alpha-Ca: theory against experiment

Volume
- calculated, r2SCAN+D3(BJ): 42.26 Å³/atom
- calculated, HSEsol: 42.55 Å³/atom
- calculated, PBE: 42.19 Å³/atom
- calculated, r²SCAN: 43.15 Å³/atom
- calculated, PET-MAD-S 1.6 (machine-learned potential): 43.12 Å³/atom
- calculated, WC: 39.56 Å³/atom
- calculated, HSE06: 43.78 Å³/atom
- calculated, PBE0: 43.69 Å³/atom
- calculated, r2SCAN0: 44.37 Å³/atom
- calculated, LDA: 37.96 Å³/atom
- calculated, BEEF-vdW: 43.04 Å³/atom
- calculated, PBEsol+D3(BJ): 38.23 Å³/atom
- calculated, MACE-MPA-0 (machine-learned potential): 42.62 Å³/atom
- calculated, PBEsol: 40.58 Å³/atom
- experiment: 43.93 Å³/atom (298 K, diffraction)
- experiment: 43.34 Å³/atom (diffraction)
- experiment: 43.63 Å³/atom (299 K, diffraction)

Heat capacity at 300 K
- calculated, PBE: 25.69 J/(K mol Ca)
- calculated, LDA: 25.5 J/(K mol Ca)
- calculated, r²SCAN: 25.48 J/(K mol Ca)
- calculated, PBEsol: 25.6 J/(K mol Ca)
- calculated, PET-OMAD-S (machine-learned potential): 24.82 J/(K mol Ca)
- experiment: 25 J/(mol K) (heat capacity, fcc)
- experiment: 26.27 J/(mol K) (heat capacity, 298 K)

Poisson's ratio
- calculated, optB86b-vdW: 0.308
- calculated, MS2: 0.266
- calculated, HSE06+D3: 0.258
- calculated, AM05: 0.293
- calculated, r2SCAN+D3: 0.285
- calculated, PBE0: 0.23
- calculated, rev-vdW-DF2: 0.313
- calculated, LDA: 0.322
- calculated, OFR2: 0.282
- calculated, r²SCAN: 0.283
- calculated, HSE06: 0.257
- calculated, PBEsol: 0.305
- calculated, r2SCAN+D3(BJ): 0.276
- calculated, PBE: 0.296
- experiment: 0.31 (fcc, polycrystal, derived from measured elastic moduli)
- experiment: 0.305
- experiment: 0.3 (polycrystal, 298 K)

Lattice constant a
- calculated, RPBE: 5.622 Å
- calculated, PBE0: 5.591 Å
- calculated, optB86b-vdW: 5.454 Å
- calculated, LDA: 5.336 Å
- calculated, HSE06: 5.595 Å
- calculated, r²SCAN: 5.567 Å
- calculated, PBEsol: 5.455 Å
- calculated, BEEF-vdW: 5.563 Å
- calculated, revTPSS: 5.517 Å
- calculated, PBE: 5.527 Å
- calculated, vdW-DF2: 5.484 Å
- calculated, HSEsol: 5.542 Å
- calculated, OFR2: 5.501 Å
- calculated, MS2: 5.529 Å
- experiment: 5.588 Å (ccp, 298 K, average of several determinations)
- experiment: 5.582 Å (face-centered cubic, 298 K)

Entropy at 300 K
- calculated, LDA: 41.45 J/(K mol Ca)
- calculated, r²SCAN: 42.26 J/(K mol Ca)
- calculated, PBEsol: 42.2 J/(K mol Ca)
- calculated, PET-OMAD-S (machine-learned potential): 41.72 J/(K mol Ca)
- calculated, PBE: 42.87 J/(K mol Ca)
- experiment: 41.6 J/(mol K) (standard entropy, 298.15 K)

Shear modulus
- calculated, r2SCAN+D3(BJ): 9.9 GPa
- calculated, PBE: 8.26 GPa
- calculated, RPBE: 8.29 GPa
- calculated, LDA: 7.7 GPa
- calculated, r2SCAN+rVV10: 9 GPa
- calculated, PBE+D3: 7.85 GPa
- calculated, PBE0: 11.4 GPa
- calculated, r²SCAN: 9 GPa
- calculated, vdW-DF-cx: 8.09 GPa
- calculated, HSE06: 9.87 GPa
- calculated, PBEsol: 8.07 GPa
- calculated, r2SCAN+D4: 8.98 GPa
- calculated, HSEsol: 10 GPa
- calculated, PET-OMAD-S (machine-learned potential): 8.32 GPa
- experiment: 7.85 GPa (348 K)

Band gap
- calculated, revPBE+D3(BJ): 0.00 eV
- calculated, TPSS: 0.00 eV
- calculated, LDA: 0.00 eV
- calculated, r2SCAN+rVV10: 0.00 eV
- calculated, HSE06: 0.00 eV
- calculated, PBE: 0.00 eV
- calculated, PBEsol: 0.00 eV
- calculated, r2SCAN+D4: 0.00 eV
- calculated, revTPSS: 0.00 eV
- calculated, MS2: 0.00 eV
- calculated, PBE+D4: 0.00 eV
- calculated, r²SCAN: 0.00 eV
- calculated, GW (G0W0 from PBEsol): 0.00 eV
- calculated, vdW-DF: 0.00 eV
- experiment: 0 eV (a metal, no gap)

Bulk modulus
- calculated, HSE06: 17 GPa
- calculated, r2SCAN+D3(BJ): 18.84 GPa
- calculated, PBEsol: 17.99 GPa
- calculated, r²SCAN: 17.94 GPa
- calculated, PBE0: 17.3 GPa
- calculated, HSE06+D3: 18.2 GPa
- calculated, RPA, on the r2SCAN structure: 19.2 GPa
- calculated, PBE: 17.38 GPa
- calculated, PET-OMAD-S (machine-learned potential): 17.7 GPa
- calculated, PET-OMAD, Reuss's bound at 300 K, on a structure that the potential relaxed and DFT didn't: 17 GPa
- calculated, LDA: 19.18 GPa
- calculated, MS2: 18.5 GPa
- calculated, r2SCANh: 17.6 GPa
- calculated, optB88-vdW: 17.3 GPa
- experiment: 17 GPa (fcc)

Cohesive energy
- calculated, r2SCAN+rVV10: 2.21 eV/atom
- calculated, r²SCAN: 2.09 eV/atom
- experiment: 178 kJ/mol, or 1.84 eV per atom

C44
- calculated, B3LYP: 15.8 GPa
- calculated, revTPSS: 15.4 GPa
- calculated, PBEsol: 13.7 GPa
- calculated, r2SCAN+D4: 16.4 GPa
- calculated, LDA: 12.8 GPa
- calculated, HSE06: 17.3 GPa
- calculated, vdW-DF2: 9.4 GPa
- calculated, optB88-vdW: 10.5 GPa
- calculated, r²SCAN: 16.7 GPa
- calculated, PBE: 14.53 GPa
- calculated, PBE+D3: 12.6 GPa
- calculated, HSE06+D3: 18.1 GPa
- calculated, RPBE: 13.9 GPa
- calculated, OFR2: 17.5 GPa
- experiment: 16.3 GPa (fcc, single crystal, 295 K)
- experiment: 16 GPa